When BaCaN12 (Pm) is calculated with DFT (PBEsol), the bulk modulus is 38 GPa.
When Mg2Cd2BeSe5 (Imm2) is calculated with DFT (PBEsol), the bulk modulus is 53 GPa.
When Na3NiH5 (Cmcm) is calculated with DFT (r2SCAN), the bulk modulus is 33 GPa.
When Zr2AgAs4 (P-4m2) is calculated with DFT (PBEsol), the bulk modulus is 109 GPa.
We ran r2SCAN+rVV10 on KZr3F13 (R-3m) and found that its bulk modulus is 53 GPa.
We ran DFT (PBEsol) on Ta5V3N6 (C2/m) and found that its bulk modulus is 314 GPa.
Experimentally, CeVO4 (I41/amd) has a bulk modulus of 125 GPa (zircon, powder, 300 K, high-pressure synchrotron XRD). We ran PBE+U on zircon-type cerium vanadate and found that its bulk modulus is 95 GPa.
When KMgZnBO3Cl2 (R3) is calculated with DFT (PBEsol), the bulk modulus is 31 GPa.